crystal; space group; theory; estimated position of the lowest-energy 4f–5d absorption of trivalent cerium [eV]
SrCaSiO4; P21/c; PBEsol ΔSCF, scaled to measurement; 3.95
Y2BeB2O7; P-421m; PBEsol ΔSCF, scaled to measurement; 3.21